Computed values

Q: What does r²SCAN+rVV10 give for AsBiSe in Pnma (T = 300 K)?
A: The median v_g of heat-carrying phonons along the direction of lowest κ is 1.0 km/s and the median relaxation time τ of the heat carriers in the most thermally resistive direction is 33 ps.

Q: What does r²SCAN with HSE06 band edges give for Fe on Cu's site in CuAl3As2Se2 in P-4m2?
A: The (+/0) level relative to the valence band maximum is 1.26 eV and the (+/0) level's depth below the conduction band minimum is 0.77 eV.

Q: What does r²SCAN give for B2K3O6Y in P-3m1?
A: The electric field gradient V_zz at Y is 0.194 ×10²¹ V/m², the Y quadrupolar asymmetry parameter η_Q is 0.00, the electric field gradient V_zz at B is 2.69 ×10²¹ V/m², the B quadrupolar asymmetry parameter η_Q is 0.00, the absolute value of eQV_zz/h at the boron nucleus is 2.64 MHz and the max. NQR freq. (B) is 1.32 MHz.

Q: What does r²SCAN+SOC give for Fe11MoY in Imm2?
A: The yttrium orbital moment m_orb for S ∥ c is -0.003 μB and the Y orbital moment for magnetization along the b axis is -0.004 μB.

Task: estimate the r²SCAN, from the Fermi surface result for Al3BaCu2 in Cmcm.
Answer: mean free-carrier plasma frequency ω_pl 2.98 eV

Task: estimate the PET-OMat-S (machine-learned potential) result for Zr2Ni7 in C2/m.
Answer: formation energy per atom -0.45 eV/atom
In experiments on it, the formation enthalpy is -413.4 kJ/mol (powder, calorimetry).

Task: estimate the HSE result for La3NTeSe in P21/m.
Answer: computed E_gap 0.00 eV

Task: estimate the r²SCAN result for Np2N2Se in P-3m1.
Answer: computed E_gap 0.62 eV

Task: estimate the r²SCAN+rVV10 result for Ag2Se4TiTl2 in C222.
Answer: n(Tl 6s) per atom summed over filled states 1.9, band center ε_6s − E_VBM of occupied Tl states -4.89 eV, n(Tl 6p) per atom summed over filled states 0.9, n(Ag 4d) per atom summed over filled states 9.7, band center ε_4d − E_VBM of occupied Ag states -3.94 eV and n(Ti 3d) per atom summed over filled states 2.8

Task: estimate the r²SCAN+rVV10 result for RbAgPaTe3 in P21/m.
Answer: mean net atomic charge of Rb from Bader analysis 0.80 e, mean net atomic charge of Ag from Bader analysis 0.07 e, mean net atomic charge of Pa from Bader analysis 1.90 e and mean net atomic charge of Te from Bader analysis -0.92 e

Task: estimate the r²SCAN result for CaMg3 in P63/mmc.
Answer: optical absorption per unit volume of a small spherical particle in water between 400 and 700 nm 23 μm²/μm³ and optical absorption per unit volume of a small spherical particle in water between 700 and 1350 nm 2.3 μm²/μm³

Task: estimate the r²SCAN with HSE06 band edges result for a C_O center in Ag2GeO3 in P212121 (crystallographic site 4a located at 0.19, 0.64, 0.71).
Answer: unpaired electron count at charge +2 0.00, unpaired electron count at charge +1 1 and unpaired electron count at charge 0 2

Task: estimate the r²SCAN result for Fe4Pd3Pt in Pmma.
Answer: volume per atom 13.8 Å³ per atom

Q: What does r²SCAN give for a single aluminum impurity atom in B12Hf in Fm-3m (remark: it replaces Hf)?
A: The dissolution enthalpy under solute-saturated conditions is 1.48 eV and the misfit volume ΔV is -1.3 Å³ per solute atom.

Q: What does r²SCAN give for Al3Hf4Nb in P4/mmm?
A: The unscreened Drude ħω_p is 2.30 eV, the lowest bare plasma energy over all polarisations is 2.07 eV, the energy of the lowest plasmon mode is 16.08 eV, the absorptance averaged over the solar spectrum in the opaque limit is 42 %, the fraction of daylight transmitted by a 10-nm-thick film is 15 % and the hyperbolic window width is 0.00 eV.

Task: estimate the r²SCAN result for CoHf3N in Cmcm.
Answer: formation energy per atom -1.03 eV/atom